Computed values

MnFeAu4Ga2 (P4/mmm) by DFT (PBEsol) => volume 15.5 Å³/atom
Rh(111)/polar orthorhombic hafnia-type HfO2(110) interface by r²SCAN+rVV10 with HSE06 band edges => electron barrier 3.24 eV
C10H8BrSb3O2 (P21/m) by r²SCAN+rVV10 (remark: doubtful) => mean electron mass 1.97 m_e
LiFeSi2O6 pyroxene (P21/c) by r²SCAN+U => Neel temperature 20 K, mean field temperature 27 K, Curie Weiss temperature -25 K, magnon bandwidth 3.2 meV, fastest magnon speed 1.9 km/s, slowest magnon speed 0.58 km/s; vs measured: Néel temperature 18.5 K (by muon-spin relaxation, on small single crystals)
Mg13Al14 (Im-3m), (310) surface, ending in Mg over Mg2Al2 by r2SCAN meta-GGA => surface energy 0.78 J/m2
TiAu2Sn (P4/mmm), Vac_Sn^0 center, 32-atom cell, from the pure elements by HSE06 hybrid DFT (remark: doubtful: it includes the strain energy of another functional's geometry) => defect formation energy 2.19 eV
La2Lu(BO3)3 (P21/c) by r2SCAN meta-GGA => net moment 0.00 μB/atom
TiVInC(11-20) (P63mc), 7.6 Å film by r2SCAN meta-GGA => calculated band gap 0.00 eV